formula & symmetry & system & theory & remark & result & experiment \\
\hline
B2 TiCo & - & - & LAK & - & polycrystalline shear modulus G 92.9 GPa; isotropic Young's modulus 228 GPa; Poisson coefficient ν in the isotropic approximation 0.229; elastic tensor component C$_{11}$ 259 GPa; elastic tensor component C$_{12}$ 81.6 GPa; elastic tensor component C$_{13}$ 81.6 GPa & shear modulus = 54 GPa, Young's modulus = 143 GPa, C11 = 203 GPa (rectangular parallelepiped resonance), C12 = 129 GPa (rectangular parallelepiped resonance) \\
SrSc$_2$S$_4$ & No. 62 & S$_\text{i}$ & r2SCAN with HSE06 band edges & further charges may be stable & ZPL energy for hole capture by the -2 charge state 1.84 eV; relaxation energy E$_{rel}$ (hole capture, initial charge -2) 0.89 eV; mean energy of the phonons coupled to hole capture by a centre of charge -2 28 meV; lower limit of the Huang-Rhys parameter for hole capture at q = -2 31.4; classical hole capture barrier from the configuration coordinate diagram (initial charge -2) 0.25 eV; PL peak position for radiative hole capture by the -2 charge state 0.95 eV & - \\
Mg5BeSSe5 & R3 & - & vdW-DF3-opt2 & doubtful: it includes the strain energy of another functional's geometry & E$_f$ -1.24 eV/atom & - \\
Co$_4$AlSe$_8$ & No. 216 & - & DFT-r2SCAN & - & reflection dip wavelength λ$_{dip}$ 440 nm; reflectivity at the dip wavelength 32 % & - \\
C10H14CuIS2 & C2/m & electrons & HSE06 with spin–orbit coupling & - & maximum S²σ/τ at 300 K 5.9 ×10¹⁰ W/(m K² s); maximum S²σ/τ at 600 K 6.9 ×10¹⁰ W/(m K² s); maximum S²σ/τ at 900 K 5.9 ×10¹⁰ W/(m K² s) & - \\
Ag$_2$GeSbS$_4$ & No. 31 & - & DFT-r2SCAN & - & silver electric field gradient (V$_{zz}$) -3.45 ×10²¹ V/m²; Ag-site field-gradient asymmetry parameter 0.98; germanium electric field gradient (V$_{zz}$) 4.53 ×10²¹ V/m²; Ge-site field-gradient asymmetry parameter 0.93; magnitude of C$_Q$(Ge) 21.5 MHz; highest NQR transition frequency for Ge 3.31 MHz & - \\
Li$_6$Hf$_2$O$_7$ & No. 15 & - & DFT-r2SCAN & - & 5d orbital population per Hf atom (occupied states) 1.8; normalized first moment of the occupied Hf 5d projected density of states about the VBM -2.95 eV; 2p orbital population per O atom (occupied states) 5.2; normalized first moment of the occupied O 2p projected density of states about the VBM -1.78 eV & - \\
La$_2$ZrIr$_4$Ga$_3$ & No. 115 & - & DFT-r2SCAN & - & absorptive part of the interband relative permittivity at 3 eV 17; absorptive part of the interband relative permittivity at 5 eV 9.9 & - \\
KRhTe$_2$ & No. 164 & - & DFT-PBEsol & - & E$_f$ -0.63 eV/atom & - \\
VNiGe & No. 194 & - & r2SCAN with spin–orbit coupling & - & orbital contribution to the V magnetic moment with spins oriented along the a axis -0.015 μB & - \\
rock-salt NbC & Fm-3m & - & DFT-r2SCAN & - & E$_f$ -0.64 eV/atom & formation enthalpy = -33.2 kcal/mol (298 K) \\
Mg$_2$YAg & - & (110) surface slab, about 7 Å thick, with mercury in place of the outermost magnesium & DFT-r2SCAN & - & WF 3.61 eV & - \\
ordered InTe$_{0.5}$Se$_{0.5}$ & No. 187 & - & DFT-HSE06 & - & calculated VBM–CBM gap 0.70 eV & - \\
Ti$_6$Ga$_2$As & No. 189 & - & DFT-r2SCAN & - & absorptive part of the interband relative permittivity at 0.5 eV 51; absorptive part of the interband relative permittivity at 0.75 eV 26; absorptive part of the interband relative permittivity at 1 eV 40; absorptive part of the interband relative permittivity at 1.25 eV 27; absorptive part of the interband relative permittivity at 1.5 eV 33; absorptive part of the interband relative permittivity at 2 eV 16 & - \\
Si4C3Ge & P-43m & -3% biaxial strain in the (001) plane & r2SCAN+D3(BJ) & doubtful: the k-mesh, or the interpolation on it, may be too coarse & DOS within ~0.2 eV of E$_F$ 0.129 states/eV per atom & - \\
BaGaF$_6$ & No. 166 & - & DFT-r2SCAN & - & bulk resistivity times mean free path along the axis where the product is largest 316 ×10⁻¹⁶ Ω m²; spin polarization of the current -100 % & - \\